Measured properties

[experimental] CsC6O6N2H3 (P-1, Z = 2, 291 K, diffraction): volume of the unit cell = 437.4 Å³, or 12.15 Å³ per atom
[experimental] As2O3 (P21/c, 20 atoms per cell, diffraction): volume of the unit cell = 306.1 Å³, or 15.30 Å³ per atom
[experimental] Tm3Sc2Al3O12 (Ia-3d, 160 atoms per cell): volume of the unit cell = 1825 Å³, or 11.40 Å³ per atom
[experimental] Co2TiSn (L2_1, Fm-3m, 16 atoms per cell): volume of the unit cell = 223.6 Å³, or 13.98 Å³ per atom
[experimental] KMgF3 (parascandolaite, Pm-3m, 5 atoms per cell): volume of the unit cell = 64.14 Å³, or 12.83 Å³ per atom
[experimental] K3B6O10Br (R3m, hexagonal axes, 60 atoms per cell, single crystal): volume of the unit cell = 785 Å³, or 13.08 Å³ per atom
[experimental] HoAl3 (Cu3Au type, Pm-3m, Z = 1): volume of the unit cell = 76.66 Å³, or 19.16 Å³ per atom
[experimental] KMgF3 (cubic perovskite, Pm-3m, 5 atoms per cell): volume of the unit cell = 63.33 Å³, or 12.67 Å³ per atom